First-principles data

| compound | symmetry | experiment | method | remark | result |
|---|---|---|---|---|---|
| monolayer WS2 on Pt(111) | - | - | r2SCAN+rVV10 | - | unrelaxed work of separation 0.923 J/m²; spacing 2.47 Å; work function of the contact 5.854 eV; change of vacuum level on adding the sheet -0.961 eV |
| Bi1 Hf1 Se1 | No. 156 | - | r2SCAN+rVV10 | - | width of hyperbolic range 0.39 eV; mean interband ε2 from 800 to 2500 nm 20 |
| As2 Ca2 Mg2 O1 | No. 139 | - | r²SCAN | without LO-TO splitting | top optical phonon 422 cm⁻¹ |
| Co2 Ga3 Hf3 Ir1 | No. 189 | - | r²SCAN | - | states at Fermi level with spin-orbit coupling 0.63 per eV per atom |
| Cl1 N1 U1 | No. 129 | - | r²SCAN | - | energy above hull 0.0 meV/atom; cohesive energy 5.89 eV/atom; density 8.77 g/cm³; formation energy with spin-orbit coupling -2.041 eV/atom |
| beta-Ta | No. 136 | - | r²SCAN | - | electrons per atom (filled shells, Ta 5d) 4.0; band centre from the Fermi level (filled shells, Ta 5d) -1.82 eV |
| TiMo3C2N2 | P-3m1 | - | GGA-PBEsol | - | elastic constant C33 759.4 GPa; elastic constant C44 234.6 GPa; Poisson's ratio (Hill average) 0.227; longitudinal speed of sound in a polycrystal 8.975 km/s; transverse speed of sound in a polycrystal 5.333 km/s; elastic Debye temperature 816.1 K |
| thortveitite-type Mn₂P₂O₇ | - | volume = 11.45 Å³/atom (diffraction) | PBE+U | - | volume 12.0 Å³ per atom |
| Mg1 S2 Zn1 | No. 122 | - | vdW-DF-cx | - | lowest optical phonon at the zone centre (negative if imaginary) 77.97 cm⁻¹ |
| Hf2 Mn1 O9 Sr3 | No. 164 | - | r2SCAN+U | - | field gradient Vzz (Mn) 0.156 ×10²¹ V/m²; field gradient's asymmetry (Mn) 0.12; quadrupole coupling size (Mn) 1.24 MHz; highest NQR line (Mn) 0.372 MHz; field gradient Vzz (Hf) -1.69 ×10²¹ V/m²; field gradient's asymmetry (Hf) 0.00 |
| Ag1 Ca2 Ga2 | No. 127 | - | r²SCAN | - | width of hyperbolic range 0.00 eV; mean interband ε2 from 800 to 2500 nm 44 |
| VB deposited on GaAs(110) | - | - | r²SCAN | - | interface energy 2.14 J/m² |